DFT results

Formula, Symmetry, lab value, Theory, Spin magnetic moment μS on the vanadium atom [μ_B]
D022 VAl3, I4/mmm, -, PBE0, 0.00
cubic V4GaS8, -, "V4GaS8 (rhombohedral lacunar spinel, R3m): ordered moment = 0.22 μB (for V, 1.5 K, powder neutron diffraction)", r²SCAN0, 1.73
orthorhombic Sr2V3O18Se5, #62, -, HSEsol, 0.69